When unstrained Si (4H, P63/mmc) is measured, the optical gap is 1.2 eV (single crystal). Calculations on hexagonal diamond silicon (P6_3/mmc, No. 194) (uniaxial strain ∥ [11-20]: +1%) with DFT (PBEsol) (remark: doubtful: the gap is so narrow that the bands may be crossed or inverted) yield a calculated electronic band gap of 0.14 eV. Calculations on Na1 P4 Sc4 (I4/mmm, No. 139) with DFT (r2SCAN) yield a calculated electronic band gap of 0.00 eV. With DFT (PBE), we obtain for a free-standing 2D crystal of Hf3 S4 Se2 a calculated electronic band gap of 0.93 eV. Calculations on LiPN2 (I-42d) (-1% uniaxial strain along [100]) with AM05 yield a calculated electronic band gap of 3.69 eV. With hybrid DFT (HSE06), we obtain for F5 O4 P2 Sn1 (P4/nnc, No. 126) a calculated electronic band gap of 5.05 eV. In the lab, unstrained BaS (Fm-3m) shows a band gap of 3.81 eV (an indirect gap, at an unstated temperature). With hybrid DFT (HSE06), we obtain for B1 barium sulphide ((001)-plane biaxial strain: -0.5%) a calculated electronic band gap of 3.07 eV. Experimentally, SbTeI (phase not stated) has an optical gap of 1.28 eV (in the basal plane, light polarised E perpendicular to c). Calculations on SbTeI (antimony telluroiodide) (P3m1, No. 156) with DD-RSH-CAM with spin-orbit coupling yield a calculated electronic band gap of 0.80 eV. In experiments on unstrained Be (P63/mmc), the band gap is 0 eV (a metal, no gap). Calculations on Be (beryllium) (P6_3/mmc, No. 194) ((10-10)-plane biaxial strain: +0.75%) with DFT (PBEsol) yield a calculated electronic band gap of 0.00 eV. Experiment gives Bi2 Cl1 I1 O2 (alloy, P4/nmm) a band gap of 1.86 eV (optical absorption edge). Calculations on Bi2 Cl1 I1 O2 (P4mm, No. 99) with hybrid DFT (HSE06) yield a calculated electronic band gap of 2.32 eV. In the lab, PbSe (Fm-3m) shows a band gap of 0.28 eV (300 K). With hybrid DFT (HSE06), we obtain for PbSe (lead(II) selenide) (R3m, No. 160) a calculated electronic band gap of 0.60 eV. When SnBr2 (Pnma) is measured, the band gap is 3.4 eV. Calculations on SnBr2 (stannous bromide) (Pnma, No. 62) with optB86b-vdW yield a calculated electronic band gap of 2.37 eV. As measured, LiZnP (F-43m) has a band gap of 2.04 eV (direct). Calculations on half-Heusler lithium zinc phosphide with hybrid DFT (HSE06) yield a calculated electronic band gap of 1.91 eV. With r²SCAN+U, we obtain for CaCrO3 (Pnma) a calculated electronic band gap of 0.50 eV. Experiment gives Li2O (Fm-3m) a band gap of 8.0 eV. Calculations on antifluorite lithia with GW (G0W0 from PBE) yield a calculated electronic band gap of 7.34 eV. With DD-r²SCANH with spin-orbit coupling, we obtain for Ca1 I1 O2 Sb1 (Cmcm, No. 63) a calculated electronic band gap of 4.24 eV. Calculations on Mo3NiB3 (Cmcm) with r²SCAN+rVV10 yield a calculated electronic band gap of 0.00 eV.